crystal  symmetry  system  measured  theory  remark  result
Ag9Au2Sb  P4/mmm  -  -  r2SCAN  -  Fermi-level density of states g(E$_F$) in the presence of SOC 0.29 per eV per atom
ZrAg$_3$Si  C2/m  -  -  r2SCAN  -  E$_{form}$ -0.35 eV atom⁻¹
Mg5ZnCl12  C2/m  -  -  r²SCAN+rVV10  -  principal EFG component V$_{zz}$ at the Zn site 0.58 ×10²¹ V/m²; η$_Q$(Zn) 0.01; Zn NQCC (absolute value) 1.71 MHz; highest-frequency Zn NQR line 0.513 MHz
LaIn$_3$  Pm-3m  -  -  r2SCAN  -  average Bader charge of La 1.22 e; average Bader charge of In -0.41 e
Fe$_2$IrO$_6$  P4$_2$/mnm  -  -  r2SCAN  -  average spin moment per Fe atom including induced moments 3.15 μB
CuSeO$_3$ (copper selenite)  P-1  P = 6 GPa  CuSeO3 (P21/c) at ambient pressure: volume 13.36 Å³/atom (diffraction)  r²SCAN+D4  not the ground state  volume per atom 11.7 Å3/atom
LaYZnAl  F-43m  -  -  r2SCAN  -  density of states at the Fermi level 0.68 per eV per atom
LiTl$_3$Ce$_2$S$_6$  C2/m  -  -  r²SCAN+rVV10  -  m$_h$* (3° from c*) 0.51 m0; m$_h$ at 3° to [100] 1.6 m0; m*$_h$,b 1.7 m0
Rb$_3$K$_2$AgSb$_2$  R-3m  -  -  PBEsol  doubtful  average high-frequency dielectric constant 6.904; polarization-averaged long-wavelength refractive index 2.627
TiBrCl2  Amm2  -  -  r²SCAN+U+rVV10  -  convex hull distance ΔE$_{hull}$ 31 meV atom⁻¹; ρ 3.14 g/cm³
InGa$_2$AlS$_6$  C2/c  conduction electrons  -  HSE06 + SOC  -  maximum S²σ/τ at 300 K 6.9 ×10¹⁰ W/(m K² s); maximum S²σ/τ at 600 K 22 ×10¹⁰ W/(m K² s); maximum S²σ/τ at 900 K 36 ×10¹⁰ W/(m K² s)
KBaAmO$_4$  I4mm  -  -  r2SCAN  -  effective mass of holes in the a–b plane 6.8 m0; hole eff. mass (c direction) 9.4 m0
Zr$_3$In$_5$Te$_2$  I4/mmm  -  -  r2SCAN  -  bulk modulus B$_0$ 85 GPa
Sr$_2$AuAg$_3$Al$_4$  P-4m2  neutral silver-on-aluminum antisite defect (site 2 of 3), 30-atom supercell  -  HSE06  -  electronic density of states near the Fermi level (within about 0.4 eV) 0.413 states/eV per atom
K$_2$NaTlF$_6$  Fm-3m  -  -  r²SCAN + SOC  -  SOC-corrected r2SCAN band gap 4.40 eV
HfTaRe  P4/nmm  -  -  r2SCAN  -  E$_{form}$ -0.32 eV atom⁻¹
Ca$_3$PClBr$_2$  P4/mmm  -  -  SevenNet-0+D3(BJ) (machine-learned potential)  -  C$_{44}$ 13.95 GPa; isotropic Poisson ratio (VRH) 0.294; polycrystalline longitudinal sound velocity 5.050 km/s; polycrystalline transverse sound velocity 2.727 km/s; θ$_D$^el 299.8 K
GeTa$_3$S$_6$  P6$_3$/mcm  -  -  HSE06  -  computed band-gap energy 0.00 eV
β-tin monosulfide  -  -  -  HSE06 + SOC  -  intrinsic Seebeck coefficient at 300 K with DOS scattering 412 μV/K; intrinsic Seebeck coefficient at 600 K with DOS scattering 134 μV/K; intrinsic Seebeck coefficient at 900 K with DOS scattering 31 μV/K
Ti$_2$Sn  I4/mmm  -  -  N12  -  computed band-gap energy 0.00 eV
Na2U2O7  C2/m  -  -  r²SCAN+rVV10  -  modulus of rigidity (G) 41 GPa; Young's modulus (Y) 104 GPa
anosovite-type tantalum(V) nitride  -  r²SCAN-relaxed geometry  -  an optimally tuned hybrid with spin-orbit coupling  -  computed lowest direct bandgap 2.30 eV
rhombohedral YOF  R-3m  F vacancy, in the growth that favours it most  -  r²SCAN with HSE06 band edges  further charges may be stable  E$_{form}$ (E$_F$ at midgap) -1.37 eV
Pb2MgSe3  Immm  +1% biaxial strain in the (001) plane  -  LDA  -  directionally averaged hole effective mass (harmonic mean) 0.180 m0; strain energy E$_s$ 1.646 meV atom⁻¹; average of the two in-plane principal stresses (tension taken as positive) 1.070 GPa
TiNbMoAl  P4mm  -  -  r2SCAN  -  Ti 3d orbital occupancy per atom 2.8; mean energy of the filled titanium 3d states measured from the Fermi level -1.74 eV; Nb 4d orbital occupancy per atom 4.3; mean energy of the filled niobium 4d states measured from the Fermi level -2.15 eV; Mo 4d orbital occupancy per atom 5.3; mean energy of the filled molybdenum 4d states measured from the Fermi level -2.04 eV
Pd$_6$Pt$_3$Ga  P2$_1$/m  -  -  r2SCAN  -  nearest-neighbour bond length d(Pd–Ga) 2.55 Å; shortest Pd–Pd bond length 2.69 Å; nearest-neighbour bond length d(Pd–Pt) 2.72 Å; shortest Pt–Pt bond length 2.75 Å
Cu$_2$NiTiO$_4$  P2/m  -  -  r²SCAN+U  -  net magnetization 0.00 μB per atom
(0001)-oriented C14 MgIr$_2$ surface  -  top layer Ir, then Mg and, on the other side, top layer Mg, then 3 Ir  -  r2SCAN  -  avg. surface energy γ$_s$ 2.21 J/m²; half the trace of the mean surface stress tensor (tensile positive) 1.7 N/m
Bi2Cu2O5  Pbcm  -  -  r²SCAN+rVV10  -  E$_{form}$ -1.09 eV atom⁻¹
PrFe$_2$Si$_2$  I4/mmm  -  -  r2SCAN  -  Pr 5d orbital occupancy per atom 2.5; mean energy of the filled praseodymium 5d states measured from the Fermi level -2.62 eV; Fe 3d orbital occupancy per atom 6.7; mean energy of the filled iron 3d states measured from the Fermi level -2.65 eV; Si 3p orbital occupancy per atom 3.1; mean energy of the filled silicon 3p states measured from the Fermi level -3.05 eV
FeNi12Pt3  P4/mmm  -  -  r²SCAN + SOC  -  total spin magnetisation (μ₀M_spin) 0.86 T
HfIrGa$_5$  P4/mmm  -  -  r2SCAN  -  E$_{form}$ -0.44 eV atom⁻¹